With r2SCAN, we obtain for ScIr3B2 (P-62m) an energy of formation of -0.69 eV per atom. Calculations on Tm₂Rh₃Cu intermetallic (R3̄m) with r2SCAN yield a density of 11.76 g/cm³, an energy above competing phases of 37 meV/atom and a states at Fermi level of 0.78 per eV per atom. With PBEsol, we obtain for O3-NaCoO2 (R-3m) a lattice constant a of 2.890 Å, a lattice constant c of 15.38 Å, a density of 5.100 g/cm³ and a mean distance to the nearest neighbour of 2.023 Å. Experiment gives it a = 2.886, c = 15.587 Å (O3-type layered, 300 K, hexagonal setting, synchrotron powder XRD). With PBEsol+DMFT at 600 K, we obtain for La2MgFeO6 (P21/c) (double counting: following, kelvin: 600) a magnetic ions' share of the states at the poorer edge of that gap of 41 %. With r²SCAN+rVV10, we obtain for thallium tin telluride (Tl₂SnTe₅) (I4/mcm) a density of 7.24 g/cm³, an energy above competing phases of -1 meV/atom and a cohesive energy of 2.82 eV/atom. Experiment gives Tl2SnTe5 (I4/mcm) a density of 7.4 g/cm³ (tetragonal, X-ray density). With PBE, we obtain for a neutral Cr-site vacancy (V_Cr) in C15 NbCr₂ (Fd3̄m) (24-atom host supercell) (remark: doubtful) a density of states within about 0.4 eV of the Fermi level of 1.051 states/eV per atom. With r2SCAN, we obtain for lanthanum nickel nitride (LaNi₂N₂) (I4̄m2) a calculated band gap of 0.00 eV. Calculations on lanthanum gallium nitride (La₃GaN) (R3̄c) with PBEsol yield a resistivity at 300 K of 56.9 μΩ cm. With WC, we obtain for the (11-20) surface of RuNi (R-3m) (9.1 Å film) a calculated band gap of 0.00 eV. Calculations on copper manganese oxide (Cu₃MnO₅) (C222₁) (transition: Curie) with LDA force theorem yield a Curie-Weiss temperature by the force theorem of 211 K and a magnon bandwidth by the force theorem of 80 meV. With GW (G₀W₀@PBE), we obtain for HfZrS₂Se₂ (Pm) (uniaxial strain ε = +0.8% along [010]) a calculated smallest direct gap of 1.260 eV. With r2SCAN, we obtain for potassium niobium nitride (KNbN₂) (I4̄2d) a net moment of 0.00 μB per atom.